Experiment gives BaSn2S5 (Pccn) a volume of 25.21 Å³/atom (293 K, diffraction). Calculations on BaSn2S5 (space group Fd-3m, #227) with r2SCAN+rVV10 yield an atomic volume of 29.1 Å^3/atom.
Calculations on PdSi2Se5 (space group Amm2, #38) with HSE yield a calculated minimum direct band gap of 2.25 eV.
Calculations on TiWTaC (space group P-6m2, #187) with GGA-PBEsol yield a ΔHf of -0.29 eV per atom.
With r2SCAN+rVV10 fit to orders, Monte Carlo, we obtain for CrAt3 (space group R-3, #148) a Curie point from a fit to magnetic orderings of 124 K.
With GGA-PBE, we obtain for OsSe2 (space group P4_2/mnm, #136) a mean density of states in a window of roughly ±0.2 eV centred on EF of 0.334 states/eV per atom.
In the lab, VB2 (P6/mmm) shows a Debye temperature of 850 K (calorimetric, low-temperature specific heat). Calculations on hexagonal VB2 with PET-OMAD-S (machine-learned potential) yield a stiffness matrix element C44 of 234.8 GPa, a highest Γ-point phonon frequency of the simulation cell of 947.9 cm-1, a Voigt-Reuss-Hill Poisson ratio ν_VRH of 0.176, a longitudinal wave velocity of the polycrystalline aggregate of 10.65 km s⁻¹, a polycrystalline transverse sound velocity of 6.683 km s⁻¹ and a θD^el of 1111 K.
With GGA-PBEsol, we obtain for FeAg3 (space group Pm-3m, #221) (remark: not the ground state) a ΔHf of 0.39 eV per atom.
With r²SCAN, we obtain for AcCu5 (space group Cmcm) an atomic volume of 16.6 Å^3/atom.
Calculations on ScSn3 (space group Cmcm, #63) with GGA-PBEsol yield an atomic volume of 24.0 Å^3/atom.
Calculations on ZrSiN2F2 (space group Fdd2, #43) with GGA-PBEsol yield a me* of 0.81 m_e.
Calculations on ZnTe, doped with 10^17.4 cm⁻³ P, grown at 930 °C with anion share 0.5 and 10^0 bar of hydrogen, annealed at 400 °C with HSE (33% exact exchange) with PBEsol spin-orbit shift yield an acceptor ionization energy of 0.0447 eV.
Calculations on LaTh2O4N (space group Cm, #8) with r²SCAN yield a ρ_calc of 8.27 g/cc, an E_compound − E_competing phases of 74 meV/atom and an E_coh of 7.43 eV per atom.
With r2SCAN+U, we obtain for SrFeO2F (space group P4/mmm, #123) a ρ_calc of 5.23 g/cc.
Calculations on ThIr2B2C (space group I4/mmm, #139) with r²SCAN yield a magnetic moment per atom of 0.00 μB per atom.
Calculations on SbI2 (space group P4/nbm, #125) with r2SCAN+D4 yield a ΔHf of -0.19 eV per atom.
With SevenNet-l3i5 (machine-learned potential), we obtain for a B2 FeAl(110) slab (16.3 Å thick) a surface formation energy of 1.53 J/m2.